Within PBEsol+DMFT, WNi (P4/mmm, tetragonal) is found to have a γ of 4.562 mJ/(mol K²).
TiNb₂Si₂ (P4/mbm, tetragonal) ((001) plane strained biaxially by -2.25%) was studied in PBEsol+DMFT, where its γ equals 3.350 mJ/(mol K²).
Within PBEsol+DMFT, ZrHfMo (I4mm, tetragonal) is found to have a γ of 12.048 mJ/(mol K²).
Within PBEsol+DMFT, the (101̄0) facet of Sc₂Co₃Ga (P6₃/mmc, hexagonal) (8.6 Å thick layer) is found to have a γ of 34.554 mJ/(mol K²).
Within PBEsol+DMFT, Mg2Co3Ga (R-3m) (+2% biaxial strain in the (0001) plane) is found to have a γ of 98.28 mJ/(mol K²).
Zr₄HfCrN₆ (C2/m, monoclinic) was studied in PBEsol+DMFT, where its γ equals 37.25 mJ/(mol K²).
A sheet of Ni5SnSe2 (I4/mmm) (1 layer) was studied in PBEsol+DMFT, where its γ equals 16.512 mJ/(mol K²).
Within PBEsol+DMFT, TaNbWMn (Imm2, orthorhombic) is found to have a γ of 6.608 mJ/(mol K²).
Co₃Ni (Pm3̄m, cubic) (at a pressure of 8 GPa) was studied in PBEsol+DMFT, where its γ equals 62.92 mJ/(mol K²).
Within PBEsol+DMFT, InNi₄ (Immm, orthorhombic) is found to have a γ of 47.030 mJ/(mol K²).
IrCo₂Ni₂ (P4/m, tetragonal) ((1+1) SL) was studied in PBEsol+DMFT, where its γ equals 37.460 mJ/(mol K²).
Within PBEsol+DMFT, 2H-NbSe2 (P63/mmc) is found to have a γ of 8.391 mJ/(mol K²). Experimentally, NbSe2 (P63/mmc) has a Sommerfeld coefficient of 19.08 mJ/(mol K²) (from 0.6 to 10 K, by relaxation calorimetry, on a single crystal).
MoPt (P4/mmm) was studied in PBEsol+DMFT, where its γ equals 4.826 mJ/(mol K²).
Within PBEsol+DMFT, YFe₂Ge₂ (I4/mmm, tetragonal) is found to have a γ of 21.415 mJ/(mol K²). In experiments on it, the Sommerfeld coefficient is 100 mJ/(mol K²) (ThCr2Si2 type, heat capacity).
Within PBEsol+DMFT, La₂Ni₄ZnAl₃ (P4̄m2, tetragonal) is found to have a γ of 21.27 mJ/(mol K²).
Within PBEsol+DMFT, WNiP (P-62m) (-3.6% uniaxial strain along [0001]) is found to have a γ of 5.280 mJ/(mol K²).
Within PBEsol+DMFT, Cu₄S₃O (I4̄2m, tetragonal) (at a pressure of 5 GPa) is found to have a γ of 6.840 mJ/(mol K²).
FeB2 (P63/mmc) was studied in PBEsol+DMFT, where its γ equals 3.015 mJ/(mol K²).
HfZrCo2Cu2Zn2 (P-4m2) was studied in PBEsol+DMFT, where its γ equals 28.880 mJ/(mol K²).
TaAgPd (Ama2, orthorhombic) was studied in PBEsol+DMFT, where its γ equals 2.082 mJ/(mol K²).
CoCuIn (I4mm, tetragonal) (at a pressure of 8 GPa) was studied in PBEsol+DMFT, where its γ equals 5.316 mJ/(mol K²).
Pd₆CuAg₂Zn₃ (P1̄, triclinic) was studied in PBEsol+DMFT, where its γ equals 9.18 mJ/(mol K²).
Within PBEsol+DMFT, Pd₃Ag₂AuO₆ (P2/m, monoclinic) is found to have a γ of 18.73 mJ/(mol K²).
Within PBEsol+DMFT, SrCaIrRh₃ (R3m, rhombohedral) is found to have a γ of 18.348 mJ/(mol K²).
Within PBEsol+DMFT, NiAuSn₄ (P4/mmm, tetragonal) is found to have a γ of 6.150 mJ/(mol K²).
Ru2BiO6 (P-31m) was studied in PBEsol+DMFT, where its γ equals 63.909 mJ/(mol K²).
A (001) film of IrNiO4 (about 10 Å thick (on the ordered crystal's own axes)) was studied in PBEsol+DMFT, where its γ equals 23.574 mJ/(mol K²).
Within PBEsol+DMFT, V₂S₃ (R3̄c, rhombohedral) is found to have a γ of 8.300 mJ/(mol K²).
V₃Co₄Zn (R3̄m, rhombohedral) (cell parameters taken from Ti₃Co₄Zn) was studied in PBEsol+DMFT, where its γ equals 94.72 mJ/(mol K²).
Ti₂GaC MAX phase was studied in PBEsol+DMFT, where its γ equals 3.636 mJ/(mol K²).
Within PBEsol+DMFT, TiRu₃ (Pm3̄m, cubic) is found to have a γ of 12.712 mJ/(mol K²).
Ca₂NiSbO₆ (Fm3̄m, cubic) was studied in PBEsol+DMFT, where its γ equals 9.12 mJ/(mol K²).